Simulation summary

Task: estimate the PBEsol result for Y₃Au₂Ag (P4/mmm).
Answer: volume 22.6 Å³ per atom

Task: estimate the r²SCAN result for Y₂ZnGa₃ (Imm2).
Answer: volume 20.2 Å³ per atom

Task: estimate the r²SCAN result for YZrAs (P4/nmm).
Answer: volume 22.4 Å³ per atom

Task: estimate the r²SCANh result for NbO2 (P42/n).
Answer: volume 14.3 Å³ per atom
Measurements on NbO2 (I41/a) find a volume of 11.59 Å³/atom (diffraction).

Q: What does HISS give for W₂Ni (I4/mcm)?
A: The volume is 13.8 Å³ per atom.

Task: estimate the PBEsol result for MnFeCo₃Pd₃ (P4mm).
Answer: volume 12.5 Å³ per atom

Q: What does WC give for ScAgCd₂ (Fm3̄m)?
A: The volume is 19.1 Å³ per atom.

Task: estimate the r²SCAN result for ErHg (Pm3̄m).
Answer: volume 24.4 Å³ per atom
Experimentally, it has a volume of 24.21 Å³/atom (diffraction).

Task: estimate the r²SCAN+rVV10 result for Ga₂GeSe₂Br₂ (R3̄m).
Answer: volume 26.4 Å³ per atom

Q: What does r²SCAN give for NiCu₆ (R3̄m)?
A: The volume is 11.3 Å³ per atom.

Q: What does PET-OMAD-S (machine-learned potential) give for In3GaAlP5 (Imm2)?
A: The volume is 23.2 Å³ per atom.

Task: estimate the r²SCAN result for Remeika phase Sm₃Ir₄Sn₁₃.
Answer: volume 23.0 Å³ per atom